1. MgAg4Sn (space group F-43m): HSE06 hybrid DFT V/N 19.9 Å³ per atom
2. AlY2LuO6 (space group P3m1, no. 156): AM05 V/N 12.1 Å³ per atom
3. CaMgPt2Al (space group I-4m2): PET-OMat-S (machine-learned potential) V/N 19.9 Å³ per atom
4. V4Ga2C3 (space group P6_3/mmc, no. 194): r2SCAN meta-GGA V/N 11.2 Å³ per atom
5. CuAl2-type iron digermanide, under biaxial strain of +2.4% in the (110) plane: GGA-PBEsol V/N 14.2 Å³ per atom
6. MoCo (space group Pmma, no. 51): WC V/N 12.5 Å³ per atom
7. MnAlCrO4 spinel (space group Imma, no. 74): r2SCAN+U V/N 10.3 Å³ per atom
8. CrN (space group P63mc): GGA-PBEsol V/N 7.9 Å³ per atom; vs lab value: CrN (Fm-3m): volume = 8.92 Å³/atom (diffraction)